r2SCAN meta-GGA gives Cu2ScY (P4/mmm) a field gradient Vzz (Y) of 2.38 ×10²¹ V/m², a field gradient's asymmetry (Y) of 0.00, a field gradient Vzz (Sc) of -0.77 ×10²¹ V/m², a field gradient's asymmetry (Sc) of 0.00, a quadrupole coupling size (Sc) of 4.10 MHz and a highest NQR line (Sc) of 0.879 MHz.
r2SCAN meta-GGA predicts that Ag2B2SeS3 (C2) has a field gradient Vzz (Se) of -25.6 ×10²¹ V/m² and a field gradient's asymmetry (Se) of 0.92.
r2SCAN meta-GGA predicts that TiHfAs2 (P-3m1) has a field gradient Vzz (Hf) of -22.9 ×10²¹ V/m², a field gradient's asymmetry (Hf) of 0.00, a quadrupole coupling size (Hf) of 1870 MHz, a highest NQR line (Hf) of 401 MHz, a field gradient Vzz (Ti) of -5.64 ×10²¹ V/m² and a field gradient's asymmetry (Ti) of 0.00.
r2SCAN+U gives MgCrTiP3O12 (R3c) a field gradient Vzz (P) of 1.97 ×10²¹ V/m² and a field gradient's asymmetry (P) of 0.83.
r2SCAN meta-GGA gives NaZr2(PO4)3 (R-3c) a field gradient Vzz (Na) of -0.72 ×10²¹ V/m², a field gradient's asymmetry (Na) of 0.00, a quadrupole coupling size (Na) of 1.81 MHz, a highest NQR line (Na) of 0.905 MHz, a field gradient Vzz (Zr) of -1.26 ×10²¹ V/m² and a field gradient's asymmetry (Zr) of 0.00.
In experiments on MoS2 (P63/mmc), the field gradient asymmetry is 0.01 (for Mo, by magic-angle-spinning NMR, on a powder) and the quadrupole coupling is 3.61 MHz (for Mo, for ⁹⁵Mo, by magic-angle-spinning NMR, on a powder). r2SCAN+rVV10 gives 3R-molybdenum disulfide (R3m) a field gradient Vzz (Mo) of -7.72 ×10²¹ V/m², a field gradient's asymmetry (Mo) of 0.00, a quadrupole coupling size (Mo) of 4.10 MHz and a highest NQR line (Mo) of 1.23 MHz.
r2SCAN meta-GGA predicts that OsPbCa2O6 (R3) has a field gradient Vzz (Pb) of 8.56 ×10²¹ V/m² and a field gradient's asymmetry (Pb) of 0.00.
r2SCAN meta-GGA gives Ga2IrRhBa (I-4m2) a field gradient Vzz (Ba) of -16.0 ×10²¹ V/m², a field gradient's asymmetry (Ba) of 0.00, a quadrupole coupling size (Ba) of 91.3 MHz, a highest NQR line (Ba) of 45.6 MHz, a field gradient Vzz (Rh) of 7.15 ×10²¹ V/m² and a field gradient's asymmetry (Rh) of 0.00.
r2SCAN meta-GGA gives BaFr2P2O6 (R-3m) a field gradient Vzz (Fr) of 19.6 ×10²¹ V/m², a field gradient's asymmetry (Fr) of 0.00, a field gradient Vzz (Ba) of 6.57 ×10²¹ V/m², a field gradient's asymmetry (Ba) of 0.00, a quadrupole coupling size (Ba) of 37.5 MHz and a highest NQR line (Ba) of 18.7 MHz.
r2SCAN meta-GGA gives Ni2YLaP2 (P-3m1) a field gradient Vzz (Ni) of 6.62 ×10²¹ V/m², a field gradient's asymmetry (Ni) of 0.00, a quadrupole coupling size (Ni) of 25.9 MHz, a highest NQR line (Ni) of 13.0 MHz, a field gradient Vzz (P) of -0.93 ×10²¹ V/m² and a field gradient's asymmetry (P) of 0.00.
r2SCAN meta-GGA predicts that In7CuBa2 (P-4m2) has a field gradient Vzz (Ba) of -3.13 ×10²¹ V/m², a field gradient's asymmetry (Ba) of 0.87, a quadrupole coupling size (Ba) of 17.9 MHz, a highest NQR line (Ba) of 10.0 MHz, a field gradient Vzz (Cu) of -1.74 ×10²¹ V/m² and a field gradient's asymmetry (Cu) of 0.00.
r2SCAN meta-GGA predicts that Ba6Rh2PdAu (R3) has a field gradient Vzz (Pd) of -3.18 ×10²¹ V/m², a field gradient's asymmetry (Pd) of 0.00, a quadrupole coupling size (Pd) of 50.8 MHz and a highest NQR line (Pd) of 15.2 MHz.
r2SCAN meta-GGA predicts that CaCoCuGe2 (I-4m2) has a field gradient Vzz (Ge) of 7.58 ×10²¹ V/m², a field gradient's asymmetry (Ge) of 0.33, a quadrupole coupling size (Ge) of 35.9 MHz and a highest NQR line (Ge) of 5.93 MHz.
r2SCAN meta-GGA predicts that AlAgMg2 (Pmmm) has a field gradient Vzz (Mg) of -0.30 ×10²¹ V/m², a field gradient's asymmetry (Mg) of 0.90, a quadrupole coupling size (Mg) of 1.44 MHz, a highest NQR line (Mg) of 0.386 MHz, a field gradient Vzz (Ag) of 2.85 ×10²¹ V/m² and a field gradient's asymmetry (Ag) of 0.11.
r2SCAN meta-GGA predicts that Sn3PtNi2La3 (P-62m) has a field gradient Vzz (La) of 5.93 ×10²¹ V/m², a field gradient's asymmetry (La) of 0.29, a quadrupole coupling size (La) of 29.6 MHz, a highest NQR line (La) of 6.28 MHz, a field gradient Vzz (Ni) of 8.06 ×10²¹ V/m² and a field gradient's asymmetry (Ni) of 0.00.
r2SCAN+U gives RhFeMgO4 (P4_122) a field gradient Vzz (Mg) of -0.094 ×10²¹ V/m², a field gradient's asymmetry (Mg) of 0.79, a quadrupole coupling size (Mg) of 0.453 MHz, a highest NQR line (Mg) of 0.124 MHz, a field gradient Vzz (Fe) of -2.55 ×10²¹ V/m² and a field gradient's asymmetry (Fe) of 0.85.
r2SCAN meta-GGA predicts that GaAg3La6 (P2_1/m) has a field gradient Vzz (Ga) of -2.47 ×10²¹ V/m², a field gradient's asymmetry (Ga) of 0.68, a quadrupole coupling size (Ga) of 10.2 MHz and a highest NQR line (Ga) of 5.48 MHz.
r2SCAN+rVV10 predicts that SnLaSr2Se5 (Cmc2_1) has a field gradient Vzz (La) of -3.61 ×10²¹ V/m², a field gradient's asymmetry (La) of 0.78, a quadrupole coupling size (La) of 18.0 MHz, a highest NQR line (La) of 3.60 MHz, a field gradient Vzz (Sn) of 15.1 ×10²¹ V/m² and a field gradient's asymmetry (Sn) of 0.94.
r2SCAN meta-GGA predicts that AlCuPd2Mg2Y3 (Amm2) has a field gradient Vzz (Al) of -0.50 ×10²¹ V/m², a field gradient's asymmetry (Al) of 0.74, a quadrupole coupling size (Al) of 1.76 MHz and a highest NQR line (Al) of 0.487 MHz.
r2SCAN+rVV10 gives NbBaRbSe4 (P2_1/m) a field gradient Vzz (Rb) of 0.96 ×10²¹ V/m², a field gradient's asymmetry (Rb) of 0.40, a quadrupole coupling size (Rb) of 3.11 MHz, a highest NQR line (Rb) of 1.59 MHz, a field gradient Vzz (Ba) of -5.54 ×10²¹ V/m² and a field gradient's asymmetry (Ba) of 0.90.
r2SCAN meta-GGA predicts that TlZnInF6 (Imma) has a field gradient Vzz (Tl) of -14.0 ×10²¹ V/m², a field gradient's asymmetry (Tl) of 0.29, a field gradient Vzz (Zn) of -3.58 ×10²¹ V/m², a field gradient's asymmetry (Zn) of 0.18, a quadrupole coupling size (Zn) of 10.6 MHz and a highest NQR line (Zn) of 3.15 MHz.
r2SCAN meta-GGA predicts that ScTa5C5 (C2/m) has a field gradient Vzz (Sc) of 0.80 ×10²¹ V/m², a field gradient's asymmetry (Sc) of 0.07, a quadrupole coupling size (Sc) of 4.24 MHz and a highest NQR line (Sc) of 0.908 MHz.
r2SCAN meta-GGA predicts that Cu4TiMg (P4/mmm) has a field gradient Vzz (Mg) of 0.35 ×10²¹ V/m², a field gradient's asymmetry (Mg) of 0.00, a quadrupole coupling size (Mg) of 1.67 MHz, a highest NQR line (Mg) of 0.500 MHz, a field gradient Vzz (Ti) of 1.15 ×10²¹ V/m² and a field gradient's asymmetry (Ti) of 0.00.
r2SCAN meta-GGA gives YZnAl (C2/m) a field gradient Vzz (Y) of -3.66 ×10²¹ V/m², a field gradient's asymmetry (Y) of 0.57, a field gradient Vzz (Zn) of 3.52 ×10²¹ V/m², a field gradient's asymmetry (Zn) of 0.04, a quadrupole coupling size (Zn) of 10.4 MHz and a highest NQR line (Zn) of 3.11 MHz.
r2SCAN meta-GGA gives LaMgIn (P-62m) a field gradient Vzz (La) of 10.4 ×10²¹ V/m², a field gradient's asymmetry (La) of 0.79, a quadrupole coupling size (La) of 51.7 MHz, a highest NQR line (La) of 10.3 MHz, a field gradient Vzz (Mg) of -0.34 ×10²¹ V/m² and a field gradient's asymmetry (Mg) of 0.25.
r2SCAN+rVV10 predicts that USc3Tl3S8 (R-3m) has a field gradient Vzz (Tl) of -8.47 ×10²¹ V/m², a field gradient's asymmetry (Tl) of 0.07, a field gradient Vzz (Sc) of 0.55 ×10²¹ V/m², a field gradient's asymmetry (Sc) of 0.65, a quadrupole coupling size (Sc) of 2.92 MHz and a highest NQR line (Sc) of 0.599 MHz.